Simulation summary

Formula & Symmetry & Case & Method & Remark & Result & expt. \\
\hline
φ-AgIn2 & I4/mcm & -4.5% biaxial strain in the (110) plane & HISS & - & volume 21.5 Å³ per atom & unstrained AgIn2 (I4/mcm): volume 22.17 Å³/atom (diffraction) \\
Bi₇O₅F₁₁ & C2 & - & vdW-DF3-opt2 & - & formation energy -2.18 eV per atom & - \\
intermetallic HfPd₄Al₅ & P4/mmm & - & r2SCAN meta-GGA & - & reflectance (450 nm) 41 %; reflectance (550 nm) 50 %; reflectance (633 nm) 60 %; reflectance (650 nm) 61 % & - \\
zinc blende boron arsenide & - & interstitial hafnium (Hfᵢ) diffusion, neutral charge state & CCSD(T) embedded in RPA+ & The region's orbitals weren't clearly set apart from the rest in both structures, so the two regions may not be alike; The program warned of embedding_orbital_count_uncertain; this method missed its lab check & migration barrier (in all three dimensions) 2.28 eV & - \\
sodium magnesium antimonide (NaMgSb) & P4/nmm & - & HSE06 with spin–orbit coupling & - & undoped conductivity over relaxation time (a, 900 K) 0.0023 ×10¹⁸ per Ω m s; undoped conductivity over relaxation time (c, 900 K) 0.0013 ×10¹⁸ per Ω m s & - \\
C₂₂H₃₆CdN₆O₁₀S₄ & P1̄ & - & HSE06 hybrid DFT & - & computed band gap 3.70 eV & - \\
RbZn2(BO3)Cl2 & R32 & - & HSE06 hybrid DFT & - & computed band gap 5.61 eV & optical gap 6.25 eV (UV absorption edge) \\
amorphous 60TiO₂–25Lu₂O₃–15ZrO₂ (mol%) & - & - & r2SCAN meta-GGA & a learned potential made the glass & static dielectric constant 23.600 & - \\
rubidium chlorochromate & P2₁/c & - & HSE06 hybrid DFT & - & electronic permittivity 2.62; refractive index 1.62; birefringence 0.031; reflectance below the gap 0.056; electronic polarisability 10.2 Å³ per formula unit & - \\
intermetallic AuSnBi & P3m1 & - & DFT (PBEsol) & - & formation energy -0.08 eV per atom & - \\
Ir₅Y₂GeB₂ & P4/mbm & - & r2SCAN meta-GGA & - & formation energy -0.74 eV per atom & - \\
Mn₃OF₈ & Cc & - & r2SCAN+U & - & gap slope with pressure 8.5 meV/GPa; computed gap slope with log volume -0.29 eV; computed least direct gap slope with log volume -1.11 eV; log moment slope with log volume 0.07; hydrostatic bulk modulus 34.2 GPa & - \\